rhombohedral GeTe(11-20) covered by zinc-blende AlSb(110); r²SCAN+rVV10 with HSE06 band edges; barrier height for electrons going from GeTe to AlSb: 0.55 eV
barium digermanate (BaGe2O5) (space group Cmce, #64), O-site vacancy (VO), Wyckoff position 8e (0.25, 0.25, 0.25), at the chemical potential limit most favorable to the defect; r²SCAN with HSE06 band edges; charge-state +2 formation energy (E_F at the VB maximum): -4.23 eV; charge-state 0 formation energy (E_F at the VB maximum): 1.84 eV
fergusonite yttrium niobate (space group C2/c, #15), Ti substituting for Nb (TiNb); r²SCAN with HSE06 band edges (remark: further charges may be stable); zero-phonon transition energy for electron capture by the q = 0 defect: 4.14 eV; relaxation energy for electron capture in charge state 0: 1.17 eV; mean energy of the phonons coupled to electron capture by a center of charge 0: 53 meV; lower bound on the HR factor for electron capture at charge 0: 22.3; classical CC-diagram barrier to nonradiative electron trapping by a defect of charge 0: 1.88 eV; peak photon energy emitted if electron capture by the 0 charge state is radiative: 2.97 eV
CuAuV2 (space group P4/mmm, #123); PBEsol; electronic density of states near the Fermi level (within about 0.2 eV): 1.088 states/eV per atom; average Fermi velocity: 3.064 10⁵ m/s; Voigt–Reuss–Hill shear modulus: 82.76 GPa; E_Hill: 218.0 GPa; elastic stiffness coefficient c11: 342.7 GPa; elastic stiffness coefficient c12: 122.5 GPa
vanadium aluminum carbide MAX phase; r2SCAN; avg. Bader charge (V): 1.04 e; avg. Bader charge (Al): -0.30 e; avg. Bader charge (C): -1.77 e
B-type aluminum metaphosphate, (010) facet, top layer O, then PO3; r2SCAN; occupied surface-state energy relative to the VBM: 0.88 eV; mean in-plane tensile surface stress: 1.1 N/m
GaZnAgTe3 (space group Cm, #8), vanadium substituting for Zn; r²SCAN+rVV10 with HSE06 band edges; emission bandwidth at 300 K for electron capture by a center of charge +1: 0.25 eV
RhTi6Sb2 (space group P-62m, #189); r2SCAN; calculated band gap: 0.0 eV
SnCuY3S7 (space group P63, #173), (11-20) facet, top layer half a plane of Cu2Sn2S2, then YS2, from the bulk band edges; HSE06; surface ionization potential (IP): 6.5 eV
BiCa3P (space group Pm-3m, #221); r²SCAN+rVV10; electron effective mass for density of states calculations: 0.079 m0; effective DOS N_c (T = 300 K): 5.6e+17 per cm³; CB1–CB2 separation: 0.19 eV; effective mass of holes: 0.27 m0; density of states effective mass of holes: 0.48 m0; valence band effective density of states N_v at 300 K: 8.5e+18 per cm³
Ag3O (space group P-31m, #162); r2SCAN; silver electric field gradient (V_zz): 9.98 ×10²¹ V/m²; η_Q(Ag): 0.59; oxygen electric field gradient (V_zz): 2.96 ×10²¹ V/m²; η_Q(O): 0.00; magnitude of e²qQ/h at the O site: 1.83 MHz; highest ν_NQR(O): 0.550 MHz
CdTl2I2Cl2 (space group I4/mmm, #139); r²SCAN+rVV10; ΔE(VB1–VB2): 0.01 eV
PuH2Br (space group R-3m, #166); r²SCAN+rVV10; formation energy per atom: -1.1 eV/atom
Ga2Sr3P4 (space group C2/c, #15), calculated at 600 K; r2SCAN; κ_ph: 1.2 W m⁻¹ K⁻¹; lattice thermal conductivity κ_pure of isotopically pure material: 1.2 W m⁻¹ K⁻¹; lattice thermal conductivity of a polycrystal with 100 nm grains: 0.96 W m⁻¹ K⁻¹; lattice thermal diffusivity α_L: 0.73 mm²/s; volumetric heat capacity at constant volume: 1.63 MJ/(m³ K); specific-heat-weighted anharmonic phonon linewidth in percent of frequency: 3.9
HZO (HfZrO4) (space group Pc, #7), La substituting for Zr adjacent to Si substituting for Hf (LaZr–SiHf), ordered arrangement of the alloy atoms; r2SCAN; (−/0) charge transition level above the VBM: 0.33 eV
α-CdSO4 (space group Pmn21); PET-MAD (a learned potential that was trained on r²SCAN), at its own relaxed structure and not DFT's; formation energy per atom: -1.5 eV/atom; vs measured: formation enthalpy -933.2 kJ/mol (powder, standard thermochemical table)
Bi2AuK3 (space group C2/c, #15); r²SCAN+rVV10; average QTAIM atomic volume of K: 23.5 Å3; average QTAIM atomic volume of Au: 38.5 Å3; average QTAIM atomic volume of Bi: 52.0 Å3
SrGeWO6 (space group P312, #149), calculated at 600 K; r2SCAN; κ_ph: 2.2 W m⁻¹ K⁻¹; lattice thermal conductivity κ_pure of isotopically pure material: 2.2 W m⁻¹ K⁻¹; lattice thermal conductivity of a polycrystal with 100 nm grains: 1.9 W m⁻¹ K⁻¹; lattice thermal diffusivity α_L: 0.79 mm²/s; volumetric heat capacity at constant volume: 2.83 MJ/(m³ K); specific-heat-weighted anharmonic phonon linewidth in percent of frequency: 6.4
plutonium monosilicide (PuSi) (space group Pnma, #62); r2SCAN; product of resistivity and electron mean free path along the least favourable axis: 45.8 ×10⁻¹⁶ Ω m²; current spin polarization: -27 %
SnPd2La2P (space group P-6m2, #187); r2SCAN; lanthanum electric field gradient (V_zz): -0.97 ×10²¹ V/m²; η_Q(La): 0.00; magnitude of e²qQ/h at the La site: 4.82 MHz; highest ν_NQR(La): 1.03 MHz; phosphorus electric field gradient (V_zz): -5.27 ×10²¹ V/m²; η_Q(P): 0.00
Rh6RuMg (space group P4/mmm, #123); r2SCAN; C_abs/V of a small sphere in water (400–700 nm): 7.2 μm²/μm³; C_abs/V of a small sphere in water (700–1350 nm): 1.7 μm²/μm³
RuCuO4 (space group Cmcm, #63); r²SCAN+rVV10; ρ_calc: 5.73 g/cm3; cohesive energy (E_coh): 4.52 eV/atom; DOS(E_F): 0.384 per eV per atom
orthorhombic LaInO3 (space group Pnma), on the r2SCAN structure; PBE0; calculated minimum vertical gap between the valence and conduction bands: 5.03 eV
Ni2PdPtSiGe3 (space group Pm, #6), -0.8% uniaxial strain parallel to [001]; SevenNet-l3i5 (machine-learned potential); volume per atom: 15 Å3/atom